crystal; symmetry; method; result; experimental value
orthorhombic TaNi2Se2; Pnma, no. 62; r2SCAN+rVV10; "shear modulus 32 GPa; Young's modulus 82 GPa"; -
rhombohedral Sc4RhAu2Zn; R-3m, no. 166; r2SCAN meta-GGA; "shear modulus 38.1 GPa; Young's modulus 103 GPa; Poisson ratio 0.35; density 8.33 g/cm³; hydrostatic bulk modulus 112 GPa; universal anisotropy index 0.65"; -
monoclinic Ca2MnTaO6; P21/m, no. 11; r2SCAN meta-GGA; "shear modulus 85 GPa; Young's modulus 217 GPa"; -
hexagonal Mg14AlSn; P-6m2, no. 187; r2SCAN meta-GGA; "shear modulus 19 GPa; Young's modulus 48.8 GPa"; -
hexagonal BaPtAg; P-6m2, no. 187; r2SCAN meta-GGA; "shear modulus 18.1 GPa; Young's modulus 49.0 GPa; Poisson ratio 0.36; density 8.92 g/cm³; hydrostatic bulk modulus 52.9 GPa; universal anisotropy index 0.76"; -
orthorhombic HfZr2In3; Cmmm, no. 65; r2SCAN meta-GGA; "shear modulus 57.0 GPa; Young's modulus 144 GPa; Poisson ratio 0.27; density 8.98 g/cm³; hydrostatic bulk modulus 103 GPa; universal anisotropy index 0.73"; -
monoclinic Fe2Sb3Te; Pm, no. 6; r2SCAN meta-GGA; "shear modulus 57.4 GPa; Young's modulus 134 GPa; Poisson ratio 0.17; density 7.94 g/cm³; hydrostatic bulk modulus 59.9 GPa; universal anisotropy index 2.5"; -
trigonal MoGaGe; P3212, no. 153; r2SCAN meta-GGA; "shear modulus 120 GPa; Young's modulus 293 GPa; Poisson ratio 0.22; density 8.78 g/cm³; hydrostatic bulk modulus 174 GPa; universal anisotropy index 0.09"; -
monoclinic Na4Li5(BO3)3; C2/c, no. 15; r2SCAN meta-GGA; "shear modulus 30 GPa; Young's modulus 78 GPa"; -
calcite CaCO3; R-3c, no. 167; r2SCAN meta-GGA; "shear modulus 33.7 GPa; Young's modulus 89.0 GPa; Poisson ratio 0.32; density 2.71 g/cm³; hydrostatic bulk modulus 79.3 GPa; universal anisotropy index 1.8"; shear modulus = 32 GPa (295 K, Voigt-Reuss-Hill average of measured elastic constants), Young's modulus = 84.3 GPa (calcite), Poisson's ratio = 0.32 (calcite, isotropic polycrystalline average), density = 2.71 g/cm³ (calcite, at STP), bulk modulus = 73.3 GPa (calcite, single crystal, 298 K, adiabatic)
tetragonal La2RuCuC; P4/mmm, no. 123; r2SCAN meta-GGA; "shear modulus 36.3 GPa; Young's modulus 96.7 GPa; Poisson ratio 0.33; density 6.95 g/cm³; hydrostatic bulk modulus 91.8 GPa; universal anisotropy index 5.3"; -
orthorhombic GaVO4; C2221, no. 20; r2SCAN+D4; "shear modulus 14 GPa; Young's modulus 24 GPa"; -
DyMoO4F; P21/c; r2SCAN meta-GGA; "shear modulus 41.3 GPa; Young's modulus 108 GPa; Poisson ratio 0.31; density 5.82 g/cm³; hydrostatic bulk modulus 93.7 GPa; universal anisotropy index 0.14"; -
LiMnTiO4; P4322; r2SCAN meta-GGA; "shear modulus 66 GPa; Young's modulus 169 GPa"; -
tetragonal Pb2MnTiO6; I4mm, no. 107; r2SCAN+U; "shear modulus 52 GPa; Young's modulus 133 GPa"; -
monoclinic CdZnGa3As3S2; Cm, no. 8; r2SCAN meta-GGA; "shear modulus 37 GPa; Young's modulus 94 GPa"; -
hexagonal ZrMn6Sn6; P6/mmm, no. 191; r2SCAN meta-GGA; "shear modulus 54 GPa; Young's modulus 128 GPa"; -
tetragonal CrV2O4; I41/a, no. 88; r2SCAN+U; "shear modulus 75.6 GPa; Young's modulus 195 GPa; Poisson ratio 0.29; density 4.85 g/cm³; hydrostatic bulk modulus 143 GPa; universal anisotropy index 0.55"; -
monoclinic Ag2TiF7; C2/c, no. 15; r2SCAN meta-GGA; "shear modulus 23.9 GPa; Young's modulus 61.9 GPa; Poisson ratio 0.30; density 5.13 g/cm³; hydrostatic bulk modulus 41.7 GPa; universal anisotropy index 1.6"; -
CoIr; Pmmn; r2SCAN meta-GGA; "shear modulus 133 GPa; Young's modulus 343 GPa; Poisson ratio 0.29; density 16.3 g/cm³; hydrostatic bulk modulus 278 GPa; universal anisotropy index 0.29"; -
trigonal AgBiSe2; P-3m1, no. 164; r2SCAN+rVV10; "shear modulus 18.5 GPa; Young's modulus 50.7 GPa; Poisson ratio 0.37; density 7.96 g/cm³; hydrostatic bulk modulus 65.2 GPa; universal anisotropy index 0.76"; AgBiSe2 (room-temperature phase, hexagonal, P-3m1): density = 7.94 g/cm³ (298 K, X-ray)
monoclinic Ni2VGe; P21/m, no. 11; r2SCAN meta-GGA; "shear modulus 59.1 GPa; Young's modulus 158 GPa; Poisson ratio 0.33; density 8.12 g/cm³; hydrostatic bulk modulus 149 GPa; universal anisotropy index 2.4"; -
orthorhombic Sc2Ir5Sn; Pbam, no. 55; r2SCAN meta-GGA; "shear modulus 115 GPa; Young's modulus 295 GPa; Poisson ratio 0.28; density 15.4 g/cm³; hydrostatic bulk modulus 228 GPa; universal anisotropy index 0.43"; -
ErTc2; P63/mmc; r2SCAN meta-GGA; "shear modulus 12.5 GPa; Young's modulus 36.5 GPa; Poisson ratio 0.47; density 11.2 g/cm³; hydrostatic bulk modulus 183 GPa; universal anisotropy index 4.2"; -